Simulation summary

formula & space group & case & measured & method & remark & result \\
\hline
(10-10)-oriented FePTi surface & P-62m & 5.1 Å slab & - & PBEsol+DMFT & - & electronic specific-heat coefficient γ 19.131 mJ/(mol K²) \\
Au2ErIn & Fm-3m & - & - & r2SCAN meta-GGA & - & vibrational entropy at 50 K 49.2 J/(mol K); vibrational entropy at 100 K 103.2 J/(mol K); vibrational entropy at 200 K 167.6 J/(mol K); vibrational entropy at 298 K 206.8 J/(mol K); vibrational entropy at 600 K 276.0 J/(mol K); vibrational entropy at 1000 K 326.8 J/(mol K) \\
KO3Ru & R-3 & - & - & PBEsol+DMFT & - & electronic specific-heat coefficient γ 7.085 mJ/(mol K²) \\
PdSn2 & Fm-3m & -1.5% uniaxial strain along [001] & PdSn2 (I41/acd): Sommerfeld coefficient 5.13 mJ/(mol K²) (at low temperatures, from the heat capacity, on a single crystal) & PBEsol+DMFT & - & electronic specific-heat coefficient γ 2.775 mJ/(mol K²) \\
InMg5Sn6 & Immm & - & - & r2SCAN meta-GGA & - & energy above the hull (EAH) 122 meV/atom; crystal binding energy relative to isolated atoms 2.58 eV per atom; electronic density of states at the Fermi level N(EF) 0.36 per eV per atom; band value of the electronic specific heat coefficient 10.3 mJ/(mol K²); ρ_calc 5.46 g cm⁻³; ΔEf with SOC -0.039 eV per atom \\
Mg12Ga6Al & R-3 & - & - & r2SCAN meta-GGA & - & energy above the hull (EAH) 88 meV/atom; crystal binding energy relative to isolated atoms 2.22 eV per atom; electronic density of states at the Fermi level N(EF) 0.36 per eV per atom; band value of the electronic specific heat coefficient 16.1 mJ/(mol K²); ρ_calc 3.28 g cm⁻³ \\
AlFe4Sc & F-43m & - & - & r2SCAN meta-GGA & - & energy above the hull (EAH) 68 meV/atom; crystal binding energy relative to isolated atoms 4.52 eV per atom; electronic density of states at the Fermi level N(EF) 1.08 per eV per atom; band value of the electronic specific heat coefficient 15.36 mJ/(mol K²); ρ_calc 5.95 g cm⁻³ \\
Co3IrLa2Si4 & P-4m2 & - & - & r2SCAN meta-GGA & - & energy above the hull (EAH) 1 meV/atom; crystal binding energy relative to isolated atoms 5.55 eV per atom; electronic density of states at the Fermi level N(EF) 0.44 per eV per atom; band value of the electronic specific heat coefficient 10.3 mJ/(mol K²); ρ_calc 7.62 g cm⁻³; ΔEf with SOC -0.769 eV per atom \\
Na2Ag2Br5 & Ima2 & - & - & r2SCAN+rVV10 & - & energy above the hull (EAH) 65 meV/atom; crystal binding energy relative to isolated atoms 2.72 eV per atom; electronic density of states at the Fermi level N(EF) 0.36 per eV per atom; band value of the electronic specific heat coefficient 7.56 mJ/(mol K²); ρ_calc 4.35 g cm⁻³ \\
Au2Ba3 & P-3m1 & - & - & r2SCAN meta-GGA & - & energy above the hull (EAH) 13 meV/atom; crystal binding energy relative to isolated atoms 3.24 eV per atom; electronic density of states at the Fermi level N(EF) 0.64 per eV per atom; band value of the electronic specific heat coefficient 7.50 mJ/(mol K²); ρ_calc 7.08 g cm⁻³; ΔEf with SOC -0.644 eV per atom \\
ScBiAl2O6 & R3 & - & - & DFT (PBEsol) & - & direction-averaged optical dielectric constant 5.341; direction-averaged CLTE at 300 K 6.293 ppm/°C; average Grüneisen parameter at 300 K 1.038; isobaric heat capacity at 300 K 187.2 J/(mol K); entropy at 298.15 K 170.1 J/(mol K); zero-frequency electronic refractive index (directional average) 2.311 \\
AuSb2Sc5 & Pbam & - & - & r2SCAN meta-GGA & - & energy above the hull (EAH) 71 meV/atom; crystal binding energy relative to isolated atoms 4.41 eV per atom; electronic density of states at the Fermi level N(EF) 0.73 per eV per atom; band value of the electronic specific heat coefficient 13.68 mJ/(mol K²); ρ_calc 6.03 g cm⁻³; ΔEf with SOC -0.844 eV per atom \\
Ce4S8Tl & C2/m & - & - & r2SCAN+rVV10 & - & energy above the hull (EAH) 167 meV/atom; crystal binding energy relative to isolated atoms 5.22 eV per atom; electronic density of states at the Fermi level N(EF) 0.84 per eV per atom; band value of the electronic specific heat coefficient 25.9 mJ/(mol K²); ρ_calc 4.10 g cm⁻³; ΔEf with SOC -1.797 eV per atom \\
Cu3Au-type NaPb3 & - & - & - & r2SCAN meta-GGA & - & energy above the hull (EAH) 0.0 meV/atom; crystal binding energy relative to isolated atoms 2.54 eV per atom; electronic density of states at the Fermi level N(EF) 0.63 per eV per atom; band value of the electronic specific heat coefficient 5.88 mJ/(mol K²); ρ_calc 9.13 g cm⁻³; ΔEf with SOC -0.182 eV per atom \\
NiPPt & P2_1/m & - & - & r2SCAN meta-GGA & - & energy above the hull (EAH) 63 meV/atom; crystal binding energy relative to isolated atoms 5.03 eV per atom; electronic density of states at the Fermi level N(EF) 0.33 per eV per atom; band value of the electronic specific heat coefficient 2.37 mJ/(mol K²); ρ_calc 12.01 g cm⁻³; ΔEf with SOC -0.436 eV per atom \\
Ba2C2I & P-1 & - & - & r2SCAN+rVV10 & - & energy above the hull (EAH) 0.0 meV/atom; crystal binding energy relative to isolated atoms 5.05 eV per atom; electronic density of states at the Fermi level N(EF) 0.30 per eV per atom; band value of the electronic specific heat coefficient 3.55 mJ/(mol K²); ρ_calc 4.69 g cm⁻³; ΔEf with SOC -0.782 eV per atom \\
PdAl2 in which Au and Sb respectively replace 1 of 7 Pd and 4 of 14 Al atoms & - & - & - & r2SCAN meta-GGA & it fails the test of stability & relative formation volume 0.735 %; enthalpy of formation from the elements -0.511 eV/atom; energy with respect to the most stable combination of other phases 0.15 eV/atom \\
B2H11LiN2 & P2_1/c & - & - & r2SCAN+rVV10 & - & molar heat capacity at constant volume at 50 K 22 J/(mol K); molar heat capacity at constant volume at 100 K 61 J/(mol K); molar heat capacity at constant volume at 200 K 110 J/(mol K); molar heat capacity at constant volume at 298 K 147 J/(mol K); molar heat capacity at constant volume at 600 K 234 J/(mol K); molar heat capacity at constant volume at 1000 K 299 J/(mol K) \\
BaCuGa5Pt & Imm2 & - & - & r2SCAN meta-GGA & - & energy above the hull (EAH) 42 meV/atom; crystal binding energy relative to isolated atoms 3.72 eV per atom; electronic density of states at the Fermi level N(EF) 0.34 per eV per atom; band value of the electronic specific heat coefficient 6.40 mJ/(mol K²); ρ_calc 8.01 g cm⁻³; ΔEf with SOC -0.486 eV per atom \\
CePd2Si2 & I4/mmm & - & Sommerfeld coefficient 250 mJ/(mol K²) (heavy-fermion low-temperature C/T) & r2SCAN meta-GGA & - & energy above the hull (EAH) 0.0 meV/atom; crystal binding energy relative to isolated atoms 5.24 eV per atom; electronic density of states at the Fermi level N(EF) 0.63 per eV per atom; band value of the electronic specific heat coefficient 7.40 mJ/(mol K²); ρ_calc 7.66 g cm⁻³ \\
amorphous Hf0.48Y0.35Al0.11Ti0.06O1.77 & - & - & - & r2SCAN+rVV10 & a learned potential made the glass & S_vib at T = 300 K 2.39 k_B per atom; zero point energy EZP 67.3 meV/atom \\
Fe4InNb & F-43m & - & - & r2SCAN meta-GGA & - & energy above the hull (EAH) 25 meV/atom; crystal binding energy relative to isolated atoms 4.60 eV per atom; electronic density of states at the Fermi level N(EF) 0.43 per eV per atom; band value of the electronic specific heat coefficient 6.12 mJ/(mol K²); ρ_calc 8.55 g cm⁻³ \\
PPa2Ru6 & Fm-3m & - & - & r2SCAN meta-GGA & - & energy above the hull (EAH) 0.0 meV/atom; crystal binding energy relative to isolated atoms 6.60 eV per atom; electronic density of states at the Fermi level N(EF) 0.48 per eV per atom; band value of the electronic specific heat coefficient 10.17 mJ/(mol K²); ρ_calc 12.54 g cm⁻³; ΔEf with SOC -0.634 eV per atom \\
Rh14IrZn & Amm2 & - & - & r2SCAN meta-GGA & - & energy above the hull (EAH) 36 meV/atom; crystal binding energy relative to isolated atoms 5.32 eV per atom; electronic density of states at the Fermi level N(EF) 1.22 per eV per atom; band value of the electronic specific heat coefficient 46.1 mJ/(mol K²); ρ_calc 12.82 g cm⁻³; ΔEf with SOC -0.027 eV per atom \\
Au2CaGa6 & P4/mmm & - & - & r2SCAN meta-GGA & - & energy above the hull (EAH) 153 meV/atom; crystal binding energy relative to isolated atoms 3.12 eV per atom; electronic density of states at the Fermi level N(EF) 0.41 per eV per atom; band value of the electronic specific heat coefficient 8.64 mJ/(mol K²); ρ_calc 8.22 g cm⁻³; ΔEf with SOC -0.243 eV per atom \\
Ga2In2P3Sb & Cmm2 & - & - & r2SCAN meta-GGA & - & wavenumber of the lowest-lying optical phonon at the Brillouin zone centre (negative if imaginary) 62.31 cm⁻¹; direction-averaged CLTE at 300 K 5.275 ppm/°C; average Grüneisen parameter at 300 K 0.701; isobaric heat capacity at 300 K 182.96 J/(mol K); entropy at 298.15 K 257.36 J/(mol K) \\
CaNi3Sb2 & C2/m & - & - & PBEsol+DMFT & - & electronic specific-heat coefficient γ 12.690 mJ/(mol K²) \\
InIrMgPt & F-43m & - & - & r2SCAN meta-GGA & - & energy above the hull (EAH) 75 meV/atom; crystal binding energy relative to isolated atoms 4.73 eV per atom; electronic density of states at the Fermi level N(EF) 0.47 per eV per atom; band value of the electronic specific heat coefficient 4.44 mJ/(mol K²); ρ_calc 13.55 g cm⁻³; ΔEf with SOC -0.476 eV per atom \\
Y4Ni3FeO12 & P-1 & - & - & r2SCAN+U & - & energy above the hull (EAH) 4 meV/atom; electronic density of states at the Fermi level N(EF) 0.12 per eV per atom; band value of the electronic specific heat coefficient 5.8 mJ/(mol K²); ρ_calc 5.98 g cm⁻³ \\
Fe2La5 & C2/c & - & - & r2SCAN meta-GGA & - & energy above the hull (EAH) 183 meV/atom; crystal binding energy relative to isolated atoms 3.96 eV per atom; electronic density of states at the Fermi level N(EF) 1.12 per eV per atom; band value of the electronic specific heat coefficient 18.41 mJ/(mol K²); ρ_calc 6.46 g cm⁻³ \\
zinc-blende SeZn & F-43m & - & linear thermal expansion coefficient 7.2 10⁻⁶/K (sphalerite), Grüneisen parameter 0.75 (high-temperature value, thermal expansion), heat capacity 49 J/(mol K) (sphalerite), standard entropy 71.94 J/(mol K) (α, 298.15 K, third law, selected value, low-temperature heat capacity) & PET-OMAD-S (machine-learned potential) & - & direction-averaged CLTE at 300 K 6.919 ppm/°C; average Grüneisen parameter at 300 K 0.740; isobaric heat capacity at 300 K 47.54 J/(mol K); entropy at 298.15 K 72.68 J/(mol K) \\
CoNiO6Y2 & P2_1/c & - & - & r2SCAN+U & - & vibrational entropy at 50 K 7 J/(mol K); vibrational entropy at 100 K 36 J/(mol K); vibrational entropy at 200 K 111 J/(mol K); vibrational entropy at 298 K 180 J/(mol K); vibrational entropy at 600 K 332 J/(mol K); vibrational entropy at 1000 K 454 J/(mol K) \\